Task: estimate the r²SCAN with spin–orbit coupling result for thallium mercury selenide (Tl2Hg3Se4) [C2/c, #15].
Answer: spin-orbit-induced spin splitting in the valence band 0.00 meV, k-linear spin-splitting coefficient of the valence band 0.00 eV Å, SOC-induced conduction-band spin splitting 0.00 meV and SOC-induced spin-splitting parameter α (conduction band) 0.00 eV Å

Task: estimate the SevenNet-l3i5 (machine-learned potential) result for intermetallic Zr8Ir3Rh3Co2 [Cm, #8].
Answer: bulk modulus B 149 GPa

Task: estimate the DFT-LDA result for calcium palladium oxide (Ca2PdO4) [Cmmm, #65].
Answer: lowest ω_opt(Γ) (< 0 if imaginary) 129.7 cm-1, average electronic part of the relative permittivity 4.821 and zero-frequency electronic refractive index (directional average) 2.196

Task: estimate the G0W0@r²SCAN, plus r²SCAN's shift by spin-orbit coupling result for sillenite TiBi12O20 (on the r2SCAN structure).
Answer: computed minimum direct energy gap 3.73 eV

Q: What does r2SCAN meta-GGA give for PtY8P3Se4 [R-3m, #166]?
A: The wavelength of the dip in reflectivity is 690 nm and the reflectance at the dip minimum is 17 %.

Task: estimate the r2SCAN meta-GGA result for Ni4GaAl3 [P4/mmm].
Answer: 450 nm reflectance 46 %, 550 nm reflectance 37 %, 633 nm reflectance 32 % and 650 nm reflectance 33 %

Q: What does r²SCAN+U give for rubidium manganese fluoride (RbMnF4) [P21/c, #14]?
A: The bulk modulus B is 42 GPa.
Experiment gives RbMnF4 (P21/c) a bulk modulus of 49 GPa (powder, 295 K, energy-dispersive X-ray diffraction under pressure).

Q: What does r2SCAN meta-GGA give for hexagonal Gd2O2S [P-3m1] (at 600 K)?
A: The phonon frequency below which 50% of the heat is carried for a grain size of 100 nm is 83 cm-1 and the phonon frequency below which 90% of the heat is carried for a grain size of 100 nm is 172 cm-1.